DFT results

- MgIrGa (space group I4mm), +2% biaxial strain in the (001) plane: GGA-PBEsol D(E) averaged from about 0.2 eV below to about 0.2 eV above EF 0.488 states/eV per atom, Fermi velocity averaged over the Fermi surface 3.509 10⁵ m/s, strain-induced change in total energy 7.445 meV per atom, average in-plane normal stress (+ tensile, − compressive) 3.533 GPa
- rhombohedral Zr₂V₃Fe (space group R3̄m): r²SCAN R(450 nm) 57 %, R(550 nm) 61 %, R(633 nm) 64 %, R(650 nm) 64 %
- orthorhombic Ir₅Rh₃ (space group Cmmm), neutral iridium vacancy defect (site 3 of 3), supercell size: 32 atoms: v2-sregTM D(E) averaged from about 0.4 eV below to about 0.4 eV above EF 1.097 states/eV per atom
- SnTeSe4 (space group P2/m), holes: HSE06 + SOC max. power factor/τ (T = 300 K) 26 ×10¹⁰ W/(m K² s), max. power factor/τ (T = 600 K) 62 ×10¹⁰ W/(m K² s), max. power factor/τ (T = 900 K) 86 ×10¹⁰ W/(m K² s)
- orthorhombic HfVNb₂N₂ (space group Amm2): HSE calculated band gap 0.00 eV
- LaAg2Al4Si (space group P4/nmm): r²SCAN Fermi-level density of states 0.23 per eV per atom
- monoclinic Pb(XeF₂)₃(PF₆)₂ (space group C2/m): r²SCAN+rVV10 electron effective mass parallel to the layers 1.2 m₀, electron density-of-states effective mass 2.3 m₀, Nc at 300 K 8.9e+19 cm^-3, gap to the next-higher conduction band 0.02 eV, effective hole mass 3.1 m₀, in-plane hole effective mass 2.5 m₀
- cinnabar-type mercury selenide: HSEsol average volume per atom 25.8 A^3/atom [experimental value: HgSe (F-43m): volume 27.98 Å³/atom (diffraction)]